hafnium molybdenum nitride HfMo₃N₄ (P2/m, no. 10); BLYP; volume per atom: 11.0 Å³/atom
Tl₃Ge₂F₁₁ (Immm, no. 71); r2SCAN; volume per atom: 19.5 Å³/atom
V₈O₇F₂ (R3̄m, no. 166); r2SCAN+U+rVV10; volume per atom: 10.3 Å³/atom
CrO₂Cl₂ (Fmm2, no. 42); PBE; volume per atom: 32.7 Å³/atom
cesium rubidium cobalt oxide CsRbCo₂O₅ (R3, no. 146); r2SCAN; volume per atom: 21.2 Å³/atom
tetragonal diplatinum silicide, +1.5% biaxial strain in the (001) plane; PET-MAD-S 1.6 (machine-learned potential); volume per atom: 15.6 Å³/atom [expt.: unstrained Pt2Si (I4/mmm): volume 15.49 Å³/atom (diffraction)]
Na₂KBP₂ (C2/m, no. 12); r2SCANh; volume per atom: 25.4 Å³/atom
rubidium silver bismuth chloride (Rb₂AgBiCl₆) (Fm3̄m, no. 225); PBEsol; volume per atom: 29.9 Å³/atom
Zn₂NaAs₂H (P3m1, no. 156); r2SCAN; volume per atom: 18.5 Å³/atom
InNaTeSe (Fmmm, no. 69); r2SCAN+rVV10; volume per atom: 28.1 Å³/atom
Sr₂H₂BrCl (P4mm, no. 99); PET-OMAD-S (machine-learned potential); volume per atom: 19.9 Å³/atom
potassium lithium lutetium oxide K₂Li₃LuO₄ (P1̄, no. 2); r2SCAN; volume per atom: 13.7 Å³/atom
sodium antimony hexafluoride (NaSbF₆) (R3̄, no. 148); r2SCAN+rVV10; volume per atom: 14.0 Å³/atom [expt.: NaSbF6 (Fm-3m): volume 17.13 Å³/atom (diffraction)]
sodium thallium selenide Na₅TlSe₄ (C2, no. 5); r2SCAN; volume per atom: 28.0 Å³/atom
orthorhombic indium(II) sulfide (Pnnm, no. 58); r2SCAN+rVV10; volume per atom: 23.7 Å³/atom [expt.: volume 23.29 Å³/atom (diffraction)]
TaInB4 (Pmmm); PBE; volume per atom: 10.3 Å³/atom